DFT results

| Formula | Symmetry | Case | Theory | Remark | Result | measured |
|---|---|---|---|---|---|---|
| HoNiSb2 | P4/nmm, No. 129 | - | r2SCAN | - | volume per atom 21.9 Å³ per atom | - |
| WSCl4 (tungsten thiotetrachloride) | P-1, No. 2 | - | HSE06+D3(BJ) | - | lowest optical phonon frequency at Γ (imaginary shown as negative) 43.59 cm-1 | - |
| Ni6SnSi | P4/mmm | - | r2SCAN | - | average Bader volume per Ni atom 11.1 Å^3; average Bader volume per Sn atom 14.5 Å^3; average Bader volume per Si atom 10.9 Å^3 | - |
| CsBrO3 (cesium bromate) | R3m, No. 160 | - | r2SCAN | - | high-frequency dielectric constant ε_∞ 2.72; ε_ionic 2.84; refractive index 1.65; optical birefringence 0.122; reflectance in the transparent region below the gap 0.060; electronic polarizability volume 8.76 Å³ per formula unit | refractive index 1.684 (powder, at 589 nm, in the basal plane, grain immersion in white light) |
| Al2Ga2In3N7 | I-4m2, No. 119 | - | HSE06 | - | calculated bandgap energy 1.86 eV | - |
| Ba2Mg5In3 | P-4m2 | - | r2SCAN | - | electric field gradient V_zz at Ba -3.49 ×10²¹ V/m²; asymmetry parameter of the electric field gradient at Ba 0.87; magnitude of e²qQ/h at the Ba site 19.9 MHz; maximum barium nuclear quadrupole resonance (NQR) frequency 11.2 MHz | - |
| Ti2In2N | R-3m | - | r2SCAN | - | F_vib including zero-point energy at 50 K 45 meV/atom; F_vib including zero-point energy at 100 K 42 meV/atom; F_vib including zero-point energy at 200 K 26 meV/atom; F_vib including zero-point energy at 298 K 2 meV/atom; F_vib including zero-point energy at 600 K -115 meV/atom; F_vib including zero-point energy at 1000 K -326 meV/atom | - |
| CHo2N6Si4 | P21/c, No. 14 | B_C | r2SCAN with HSE06 band edges | - | unpaired electron count at charge 0 1; unpaired electron count at charge -1 0.00 | - |
| In2Mg3Se6 | R3, No. 146 | - | r2SCAN | signs depend on the cell's orientation | second-order nonlinear coefficient d33 18.9 pm/V; second-order nonlinear coefficient d11 12.6 pm/V; second-order nonlinear coefficient d31 -5.43 pm/V; second-order nonlinear coefficient d22 0.10 pm/V | - |
| antiperovskite tetramanganese nitride | Pm-3m, No. 221 | - | r2SCAN | - | volume per atom 12.6 Å³ per atom | volume 11.57 Å³/atom (diffraction) |
| CaIrGa4 | Pmma | 193Ir Mössbauer spectrum | r2SCAN | - | chemical isomer shift of Ir relative to iridium metal 0.23 mm/s | - |
| InF3 | Cmcm | - | DD-RSH-CAM with spin-orbit coupling | - | calculated DD-RSH-CAM minimum direct gap minus fundamental gap 0.00 eV | - |
| AlN3Sc2 | Cmcm, No. 63 | - | r2SCAN | - | lowest optical phonon frequency at Γ (imaginary shown as negative) -61.23 cm-1 | - |
| Mg2UO2(PO4)2 | C2/m | - | r2SCAN | - | energy above the convex hull 0.0 meV/atom; cohesive energy (E_coh) 5.85 eV per atom; crystal density 4.44 g cm⁻³; formation energy per atom including spin-orbit coupling -2.931 eV per atom | - |
| amorphous Si66Zn34 oxide | - | - | r2SCAN+rVV10 | a learned potential made the glass; this method failed its lab check; its conductivities tend to be low | Allen-Feldman thermal conductivity at room temperature 0.724 W m-1 K-1; thermal diffusivity α at room temperature 0.381 mm²/s | - |
| As2GaIn6P5 | Cm, No. 8 | - | HSE06 | - | calculated maximum gap around the Fermi energy 0.710 eV; calculated electronic gap between occupied and empty levels 0.710 eV | - |
| Ge4Y5 | Cmce, No. 64 | - | r2SCAN | - | shortest Ge–Ge distance 2.78 Å; nearest-neighbour bond length d(Y–Ge) 2.97 Å | - |
| Nb | Fddd | - | r2SCAN | - | CIELAB lightness 84; CIE a* -3; CIELAB b* 5; CIELAB chroma C* 6 | - |
| CaAl2(NH2)8 | Pc | - | r2SCAN+rVV10 | - | average Bader volume per Ca atom 12.8 Å^3; average Bader volume per Al atom 3.9 Å^3; average Bader volume per N atom 18.6 Å^3; average Bader volume per H atom 4.2 Å^3 | - |
| CaCu4O24Re3Sr8 | Pm-3m, No. 221 | - | r2SCAN+U | - | electric field gradient V_zz at Sr -1.56 ×10²¹ V/m²; asymmetry parameter of the electric field gradient at Sr 0.00; magnitude of e²qQ/h at the Sr site 11.5 MHz; maximum strontium nuclear quadrupole resonance (NQR) frequency 1.92 MHz; electric field gradient V_zz at Ca 0.00 ×10²¹ V/m²; electric field gradient V_zz at Re -21.6 ×10²¹ V/m² | - |
| O6PbRaSi2 | Cmcm, No. 63 | - | r2SCAN | - | RMS atomic displacement (Ra, a axis, 298 K) 0.093 Å; √⟨u_b²⟩ of Ra at 298 K 0.091 Å; rms vibrational amplitude of radium in the c direction at 298 K 0.085 Å; RMS atomic displacement (Pb, a axis, 298 K) 0.088 Å; √⟨u_b²⟩ of Pb at 298 K 0.088 Å; rms vibrational amplitude of lead in the c direction at 298 K 0.094 Å | - |
| SeV3 | I-42m, No. 121 | uniaxially strained by +1.5% along [001] | PBEsol | - | DOS within ~0.4 eV of E_F 0.941 states/eV per atom; strain energy per atom 2.099 meV/atom; stress along the uniaxial loading direction (positive for tension) 3.155 GPa | - |
| alpha-quartz SiO2 | P3221 | +2.25% shear strain between [1-100] and [0001] | PBEsol | - | strain energy per atom 1.118 meV/atom; σ_shear 1.246 GPa | - |
| Ca2GeS4 | Pnma, No. 62 | - | r2SCAN+rVV10 | - | 11 component of the elastic stiffness tensor in Voigt notation 55.5 GPa; 12 component of the elastic stiffness tensor in Voigt notation 36.6 GPa; 13 component of the elastic stiffness tensor in Voigt notation 31.9 GPa; 22 component of the elastic stiffness tensor in Voigt notation 69.6 GPa; 23 component of the elastic stiffness tensor in Voigt notation 35.6 GPa; 33 component of the elastic stiffness tensor in Voigt notation 92.9 GPa | - |
| HfS4Ti | C2/m, No. 12 | - | HSE06 with spin–orbit coupling | - | Seebeck coefficient S of the undoped material in its most conductive direction at 600 K -347 μV K⁻¹; Seebeck coefficient S of the undoped material in its most conductive direction at 900 K -196 μV K⁻¹; intrinsic S at T = 600 K along the principal axis with the second-largest σ 108 μV K⁻¹; intrinsic S at T = 900 K along the principal axis with the second-largest σ 52 μV K⁻¹; thermoelectric power of the undoped crystal along its least conducting principal axis at 600 K 780 μV K⁻¹; thermoelectric power of the undoped crystal along its least conducting principal axis at 900 K 632 μV K⁻¹ | - |
| KAsO2 | Pbcm | electrons | r2SCAN with spin–orbit coupling | - | S at carrier concentration 1e+18 cm⁻³ and T = 600 K -792 μV K⁻¹; S at carrier concentration 1e+19 cm⁻³ and T = 600 K -594 μV K⁻¹; S at carrier concentration 1e+20 cm⁻³ and T = 600 K -396 μV K⁻¹; S at carrier concentration 1e+21 cm⁻³ and T = 600 K -205 μV K⁻¹ | - |
| As6Ga8PSb | R3m, No. 160 | - | PBEsol | without LO-TO splitting | highest-frequency Γ mode without LO–TO splitting 352 cm-1 | - |
| O7Rb6Si2 | P21/c, No. 14 | T/K = 300 | r2SCAN | - | median group velocity v_g of the heat carriers 2.0 km/s; median lifetime of heat-carrying phonons 4.4 ps | - |
| SSc2Te | R3m, No. 160 | - | PET-MAD-S 1.6 (machine-learned potential) | - | volume per atom 21.2 Å³ per atom | - |
| Li(110) deposited on Si2N2O(110) | - | - | r2SCAN+rVV10 | - | minimum distance across the interface d_min 1.92 Å; interface dipole potential -0.326 eV | - |
| NaPuO3 | Pnma | - | r2SCAN+U | - | net spin moment 0.60 Bohr magnetons per atom | - |
| interface between Mo(110) and Al2O3(0001) (corundum type) | - | - | r2SCAN+rVV10 with HSE06 band edges | - | barrier height Φ_Bn 4.59 eV | - |